With HSE06 with spin-orbit coupling, we obtain for β-cadmium diphosphide a conduction-band-edge spin splitting calculated with HSE06 of 2 meV, an energy gap Eg from the HSE06 hybrid functional with spin–orbit interaction of 2.12 eV, a spin splitting at the top of the valence band with the HSE06 hybrid functional of 27 meV, a HSE06+SOC band gap indirectness (E_dir − Eg) of 0.19 eV and a HSE06 VBM valley splitting of 27 meV. Measurements on CdP2 (P43212) find a band gap of 2.02 eV (single crystal, 293 K).